DFT results

r2SCAN+U gives dysprosium vanadium oxide (Dy2VO5) (space group Pnma, orthorhombic) (remark: without LO-TO splitting) a top optical phonon of 917 cm⁻¹.

r2SCAN gives chalcopyrite-type ZnSiP2 (remark: without LO-TO splitting) a top optical phonon of 487 cm⁻¹. Experiment gives it a highest zone-centre phonon of 494 cm⁻¹ (optical phonon spectroscopy).

r2SCAN predicts that barium bismuth magnesium fluoride (BaBiMgF7) (space group P2_1/c, monoclinic) (remark: without LO-TO splitting) has a top optical phonon of 535 cm⁻¹.

r2SCAN predicts that yttrium niobium iridium antimonide (YNbIr2Sb2) (space group Pmn2_1, orthorhombic) (remark: without LO-TO splitting) has a top optical phonon of 250 cm⁻¹.

HSE06 gives WRuIr2 (space group I-4m2) (remark: without LO-TO splitting) a top optical phonon of 187 cm⁻¹.

MACE-MPA-0 (machine-learned potential) gives In4Ga2AsSb5 (space group Pmm2, orthorhombic) (remark: without LO-TO splitting) a top optical phonon of 215 cm⁻¹.

HSE06 predicts that intermetallic SrAu2CuSn (space group I-4m2, tetragonal) (remark: without LO-TO splitting) has a top optical phonon of 142 cm⁻¹.

PBEsol predicts that Cs2HI (space group P4/mbm, tetragonal) ((001) plane strained biaxially by +1%) (remark: without LO-TO splitting) has a top optical phonon of 609 cm⁻¹.